Computed values

compound	space group	case	theory	remark	result	measured
dilithium oxide	No. 225	+4.5% uniaxial strain along [001]	r2SCAN+D4	-	lowest q = 0 optical phonon frequency ν_opt (minus sign if imaginary) 431.3 1/cm; mean high-frequency relative permittivity 2.744; long-wavelength index of refraction (isotropic average) 1.657; n_e − n_o -0.002	unstrained Li2O (Fm-3m): electronic permittivity 2.68 (infrared reflectivity), refractive index 1.644 (at 589 nm, handbook value)
CaFeO(AsO4)	No. 19	-	HSE	-	computed band gap 3.40 eV	-
Ce5Si4 (cerium silicide)	No. 92	-	r²SCAN	-	mean net atomic charge of Ce from Bader analysis 1.22 e; mean net atomic charge of Si from Bader analysis -1.53 e	-
CsSc2PaS4 (cesium scandium protactinium sulfide)	No. 187	-	r²SCAN	the magnetic order is undecided	max. atomic moment 1.03 μB; μ_0M 0.10 T; absolute spin polarisation at the Fermi level 36 %; energy gain of the FM state over the most stable alternative spin configuration 0.2 meV per magnetic atom	-
W-Ir-Pt compound WIr2Pt	No. 40	-	r²SCAN	-	imaginary part of the interband dielectric function at 0.5 eV 93; imaginary part of the interband dielectric function at 0.75 eV 61; imaginary part of the interband dielectric function at 1 eV 42; imaginary part of the interband dielectric function at 1.25 eV 36; imaginary part of the interband dielectric function at 1.5 eV 32; imaginary part of the interband dielectric function at 2 eV 32	-
ZnGa6Sn	P4/mmm	119Sn Mössbauer spectrum	r²SCAN	-	isomeric shift of Sn referred to CaSnO3 or SnO2 2.68 mm/s; quadrupole splitting (QS) at the Sn site -0.33 mm/s; V_zz(Sn) 4.02 ×10²¹ V/m²; EFG asymmetry (Sn) 0.00	-
CuGa2S4	P-3m1	on the lattice of CrGa2S4	rVV10+SOC	-	density of states N(E) averaged over approximately E_F ± 0.2 eV 0.417 states/eV per atom	-
La2RuAgC (lanthanum ruthenium silver carbide)	No. 123	-	vdW-DF2	-	average volume per atom 24.2 Å3/atom	-
SiB31P32H	No. 160	no spin	r2SCAN+rVV10	-	E_form -0.42 eV atom⁻¹	-
Ti3CrIn2C2 (titanium chromium indium carbide)	No. 156	-	r²SCAN	-	plasma frequency ω_p 3.36 eV; square root of the mean-square Fermi velocity 4.70 ×10⁵ m/s; product of resistivity and mean free path 20.8 ×10⁻¹⁶ Ω m²; min. plasma freq. 1.28 eV; highest plasma frequency ω_p in any direction 4.02 eV; product of bulk resistivity and mean free path (ρ_0λ) along the optimal axis 14.6 ×10⁻¹⁶ Ω m²	-
NiRhF6 (nickel rhodium fluoride)	No. 149	-	HSE	-	maximum local spin moment 1.796 μB	-
Y-Pd-Al compound YPdAl2	No. 63	-	r²SCAN	-	Y 4d partial density of states at the Fermi level per eV per Y atom 0.74; Pd 4d partial density of states at the Fermi level per eV per Pd atom 0.12; Al 3p partial density of states at the Fermi level per eV per Al atom 0.31	-
Zr3Pd4Bi4	I-42m	at 600 K	r²SCAN	-	third- to second-order force ratio F_3/F_2 in percent at classical thermal displacements 22; percentage contribution of four-phonon processes to the scattering of heat-carrying phonons 8; Wigner coherence term as a percentage of total κ_L 4	-
Ce-Ir-In compound Ce2IrIn8	No. 123	-	r²SCAN	-	Fermi-level density of states g(E_F) in the presence of SOC 0.48 per eV per atom	-
BaAg2ZnF8 (barium silver zinc fluoride)	No. 2	-	r²SCAN	-	one-dimensional rms displacement of Ag atoms at 0 K 0.042 Å; one-dimensional rms displacement of Ba atoms at 0 K 0.040 Å; one-dimensional rms displacement of Zn atoms at 0 K 0.044 Å; one-dimensional rms displacement of F atoms at 0 K 0.069 Å	-
Ba-Mg-Sn compound BaMgSn	No. 62	-	r2SCAN shifted to the HSE06 gap	-	computed absorption onset relative to the band gap 0.08 eV; energy at which direct absorption first reaches 10 per micrometre 1.08 eV; α_direct at λ = 589 nm 59 per μm; ideal solar cell efficiency η (thickness L = 0.5 μm, direct absorption) 1.7 %	-
PbAm2O2 (lead americium oxide)	No. 139	-	r²SCAN	-	density of states at the Fermi energy 0.77 per eV per atom	-
Y5Au2	C2/c	(11-1) surface	r²SCAN	-	work function Φ 3.01 eV	-
Nb4FeSi (niobium iron silicide)	No. 124	-	r²SCAN	-	modulus of elasticity in shear 98.5 GPa; Young's modulus (Y) 251 GPa; Poisson's ratio (μ) 0.28; volumetric mass density 7.79 g/cm^3; bulk modulus under hydrostatic loading 187 GPa; A^U 0.02	-
cinnabar (mercury(II) sulfide)	-	electrons as charge carriers	HSE06 with spin–orbit coupling	-	thermoelectric power at 300 K and a carrier density of 1e+18 cm⁻³ -411 μV K⁻¹; thermoelectric power at 300 K and a carrier density of 1e+19 cm⁻³ -218 μV K⁻¹; thermoelectric power at 300 K and a carrier density of 1e+20 cm⁻³ -65 μV K⁻¹	-
Ca2Fe7O11 (calcium iron oxide)	No. 12	-	r2SCAN+U	-	energy above the convex hull 13 meV/atom; volumetric mass density 5.03 g/cm^3	-
Mg2(PO4)Cl	No. 33	-	r²SCAN	without LO-TO splitting	maximum zone-center phonon frequency (no LO-TO splitting) 1121 1/cm	-
CsTbCdSe3	Cmcm	-	PBE0	4f levels left out	computed E_g (direct) 3.72 eV	band gap 2.67 eV (single crystal, (010) face)
SnSi3 (tin silicide)	No. 44	(010) surface plane, 13.2 Å film, hydrogen-capped	GGA-PBEsol	-	computed smallest direct gap 0.241 eV	-